r2SCAN gives the In2AsP(001)/LaH2 interface an interfacial energy γ of -0.86 J m-2.

HSE06 gives Zr4W (I4/m) a softest optical mode frequency at q = 0 (negative if unstable) of 68.94 1/cm.

r2SCAN+rVV10 with HSE06 band edges predicts that Br at the Te position (Br_{Te}) in orthorhombic Rb2Te3 (Pnma) (multiplicity 4, Wyckoff letter c, fractional position 0.01, 0.25, 0.7) has an ε(0/+1) − Ev of 0.58 eV, an Ec − ε(0/+1) of 0.80 eV, an ε(-1/0) − Ev of 0.64 eV and an Ec − ε(-1/0) of 0.75 eV.

r2SCAN predicts that Mg8Pt2Ga (C2/m) has a free-carrier plasma energy without interband screening of 5.09 eV, a lowest unscreened intraband plasma energy over electric-field directions of 4.33 eV, a lowest plasmon energy of 12.73 eV, a plasmonic quality factor −ε1/ε2 at 633 nm of 0.92, a solar absorptivity of the opaque material of 26 % and a visible transmittance T_vis at a film thickness of 10 nm of 23 %.

r2SCAN+U predicts that the (0 1 0) facet of monoclinic LuWO4 (P2/c) has a H adsorption energy at an anion site of -0.22 eV.

r2SCAN+rVV10 gives trigonal CaZn2Sb2 (P-3m1) a Pugh ratio (K/G) of 2.82, a longitudinal sound velocity of 3.76 km s⁻¹, a transverse elastic wave velocity vt of 1.84 km s⁻¹, a mean sound speed of 2.07 km s⁻¹, a Debye temperature (ΘD) of 210 K and a minimum lattice thermal conductivity of 0.48 W/m-K. Measurements on it find a longitudinal speed of sound of 3.9 km/s (on a polycrystal), a transverse speed of sound of 2.09 km/s (on a polycrystal) and a Debye temperature of 234 K (trigonal CaAl2Si2 type, calorimetric, specific heat).

r2SCAN predicts that the (0 0 1) facet of orthorhombic Li5YS4 (Immm) has a specific surface energy of 0.44 J m-2.

r2SCAN gives orthorhombic RhGaAl2 (Cmcm) a main component Vzz of the EFG tensor at Al of -1.62 ×10²¹ V/m², a (Vxx − Vyy)/Vzz at the Al site of 0.99, a magnitude of the Al quadrupole coupling constant of 5.76 MHz and a highest Al NQR frequency of 1.52 MHz.

r2SCAN gives tetragonal ZnSnP2 (P-4m2) an atomic volume of 22.6 Å^3/atom.

r2SCAN predicts that orthorhombic Ba2Au5In3 (Ibam) has a Ba 5d PDOS at EF (states/eV/Ba atom) of 0.47, an Au 5d PDOS at EF (states/eV/Au atom) of 0.069, an In 5s PDOS at EF (states/eV/In atom) of 0.068 and an In 5p PDOS at EF (states/eV/In atom) of 0.62.

r2SCAN gives monoclinic Mn2PdTe4 (C2/m) a stiffness matrix element C11 of 85.5 GPa, a stiffness matrix element C12 of 44.2 GPa, a stiffness matrix element C13 of 37.9 GPa, a stiffness matrix element C22 of 85.6 GPa, a stiffness matrix element C23 of 35.8 GPa and a stiffness matrix element C33 of 88.5 GPa.

r2SCAN gives tetragonal Pt9AgSn2 (P4/mmm) a ρλ along the worst axis of 17.2 ×10⁻¹⁶ Ω m².